According to r2SCAN, CaZn2AlSi [Imm2, no. 44] has a resistivity at 300 K (a) of 8.7 μΩ cm, a resistivity at 300 K (b) of 9.7 μΩ cm and a resistivity at 300 K (c) of 33 μΩ cm.
At the r2SCAN level, LaPt [Cmcm, no. 63] shows a resistivity at 300 K (a) of 19 μΩ cm, a resistivity at 300 K (b) of 25 μΩ cm and a resistivity at 300 K (c) of 14 μΩ cm.
As measured, MnPt (P4/mmm) has a resistivity of 21 μΩ cm (polycrystal, 300 K). According to PBEsol, platinum manganese [P4/mmm, no. 123] has a resistivity at 300 K (a) of 10 μΩ cm and a resistivity at 300 K (c) of 13 μΩ cm.
According to r2SCAN, Ir3Cu [R-3m, no. 166] has a resistivity at 300 K (a) of 6.2 μΩ cm and a resistivity at 300 K (c) of 8.0 μΩ cm.
According to r2SCAN, Ti4GeN3 [P63/mmc] has a resistivity at 300 K (a) of 30 μΩ cm and a resistivity at 300 K (c) of 38 μΩ cm.
At the r2SCAN level, ZrTiN [Pmmn, no. 59] shows a resistivity at 300 K (a) of 29 μΩ cm, a resistivity at 300 K (b) of 44 μΩ cm and a resistivity at 300 K (c) of 64 μΩ cm.
As measured, NbB2 (P6/mmm) has a resistivity of 12 μΩ cm (293 K) and a resistivity of 32 μΩ cm (300 K). At the r2SCAN level, niobium diboride [I4_1/amd, no. 141] shows a resistivity at 300 K (a) of 9.2 μΩ cm and a resistivity at 300 K (c) of 10 μΩ cm.
At the r2SCAN level, YAlC [Cmcm, no. 63] shows a resistivity at 300 K (a) of 32 μΩ cm, a resistivity at 300 K (b) of 29 μΩ cm and a resistivity at 300 K (c) of 14 μΩ cm.
At the r2SCAN level, Y3Ag2Al7 [R-3m, no. 166] shows a resistivity at 300 K (a) of 20 μΩ cm and a resistivity at 300 K (c) of 24 μΩ cm.
At the PBEsol level, GdTl3 [Pm-3m, no. 221] shows a resistivity at 300 K (a) of 20 μΩ cm, a resistivity at 300 K (b) of 19 μΩ cm and a resistivity at 300 K (c) of 19 μΩ cm.
At the r2SCAN level, ZrRe2 [P63/mmc] shows a resistivity at 300 K (a) of 68 μΩ cm and a resistivity at 300 K (c) of 61 μΩ cm.
According to r2SCAN, ScB4 [P4/mbm, no. 127] has a resistivity at 300 K (a) of 46 μΩ cm and a resistivity at 300 K (c) of 23 μΩ cm.
When Ag3Sn (Pmmn) is measured, the resistivity is 12.5 μΩ cm (Cu3Ti type (oP8)). According to PBEsol + SOC, epsilon-Ag3Sn has a resistivity at 300 K (a) of 7.5 μΩ cm, a resistivity at 300 K (b) of 9.3 μΩ cm and a resistivity at 300 K (c) of 11 μΩ cm.